Calculated properties

Q: What does r2SCAN+rVV10 give for Cu2MoTe4 in I-42m (spin polarisation off)?
A: The volume per atom is 27.6 Å3/atom.

Q: What does r²SCAN give for Mo3Ru2N in P4_132?
A: The volume per atom is 13.1 Å3/atom.

Q: What does r²SCAN give for LaMn2SiN in Cmcm?
A: The volume per atom is 16.0 Å3/atom.

Task: estimate the DFT-LDA result for Cs3ScF6 in Fm-3m.
Answer: volume per atom 20.4 Å3/atom

Task: estimate the GGA-PBEsol result for CuGaW2O8 in C2/c.
Answer: volume per atom 10.6 Å3/atom

Q: What does Stillinger-Weber (force field) give for Cd4S3Te in Cm?
A: The volume per atom is 26.9 Å3/atom.

Task: estimate the GGA-PBEsol result for MoReN in P6_3mc.
Answer: volume per atom 11.5 Å3/atom

Q: What does SCAN give for Zr3NbO8 in P-43m?
A: The volume per atom is 11.0 Å3/atom.

Q: What does r²SCAN give for Cd5Be3S7Te in Cm?
A: The volume per atom is 21.7 Å3/atom.

Task: estimate the r²SCAN result for Ni2AgS4 in P2/m (at 6 GPa).
Answer: volume per atom 16.0 Å3/atom

Task: estimate the r²SCAN result for Sr2Pd4GaSi3 in P-4m2.
Answer: volume per atom 18.8 Å3/atom

Experiment gives Ag (Fm-3m) a volume of 16.87 Å³/atom (diffraction).
Q: What does revPBE give for Ag?
A: The volume per atom is 18.4 Å3/atom.